Simulation summary

| compound | symmetry | case | functional | remark | result | measured |
|---|---|---|---|---|---|---|
| rock-salt titanium(III) nitride | - | at 3 GPa | r²SCAN | - | electron-phonon coupling constant λ 0.740; electrons' mean free path at 300 K 3.883 nm | - |
| BaN₂OW | P3m1 | - | r²SCAN | - | volume 14 Å³/atom | - |
| BReW | Fddd | - | r²SCAN | - | density 17.79 g/cm³; cohesive energy 7.49 eV/atom; states at Fermi level 0.38 per eV per atom | - |
| hcp elemental cadmium | - | at 1 GPa | PET-OMat-S (machine-learned potential) | without LO-TO splitting | top optical phonon 114 cm-1 | - |
| columbium carbide | P6₃/mmc | - | GGA-PBEsol | - | density of states within about 0.2 eV of the Fermi level 0.482 states/eV per atom; shear modulus (Hill average) 144.8 GPa; Young's modulus (Hill average) 376.7 GPa; elastic constant C11 562.5 GPa; elastic constant C12 175.9 GPa; elastic constant C13 200.8 GPa | NbC (Fm-3m): shear modulus 182 GPa, Young's modulus 580 GPa |
| Cd₂MgSe₄Zn | I4̄ | - | GGA-PBEsol | - | elastic Debye temperature 212.2 K | - |
| Hg₂InLi₂ | P4/mbm | - | r²SCAN | - | volume 20 Å³/atom | - |
| BiSSbTe₂ | R3m | 2D sheet, 3 layers | PBE+D3(BJ) | - | cleavage energy 0.6 J/m2 | - |
| BiCuK₆O₂ | Cmmm | - | r2SCAN+rVV10 | - | volume 28 Å³/atom | - |
| NaLaNi4Si2 | P-6m2 | neutral Ni vacancy (site 2 of 2), 32-atom cell, from the pure elements | LDA | doubtful: it includes the strain energy of another functional's geometry | defect formation energy 0.8 eV | - |
| enargite-type copper selenophosphate | - | - | HSE06 with spin-orbit coupling | - | theoretical band gap 1.0 eV | band gap 1.4 eV (powder, 295 K, diffuse reflectance) |
| CaHgO₂ | R3̄m | - | HSE06 | - | net moment 0.0 μB/atom | - |